Calculated properties

Compound  Space group  Case  Theory  Mean atomic volume [Å³/atom]  measured
Li4LuSc3Te8  No. 12  -  PET-OMat-S (machine-learned potential)  26.3  -
ordered HgS0.25Se0.25Te0.5  No. 121  -  DFT (r2SCAN)  31.5  -
BaGaSb  No. 156  -  DFT (PBEsol)  31.0  -
Cd2Ni3O8  No. 12  -  r²SCAN+U+rVV10  10.6  -
RbFeSiO4  No. 82  -  r²SCAN+U  17.1  -
defect chalcopyrite zinc thiogallate  -  -  r²SCAN+rVV10  20.6  -
calciotantite (CaTa4O11)  -  -  revPBE  13.4  volume = 12.84 Å³/atom (diffraction)
ordered Hf0.5Ti0.5O2  No. 109  ε_[001] = +2.4%, uniaxial  PET-OMat-S+D3(BJ) (machine-learned potential)  11.6  -
NixFe1−xCO3 (x = 0.75)  No. 167  randomly substituted solid solution  r²SCAN+U  9.2  -
SrLaMgTaO6  No. 4  -  hybrid DFT (HSE06)  12.7  -
Co28Al  No. 217  -  DFT (r2SCAN)  10.9  -
CsGaCl3  No. 2  -  SevenNet-l3i5 (machine-learned potential)  38.5  -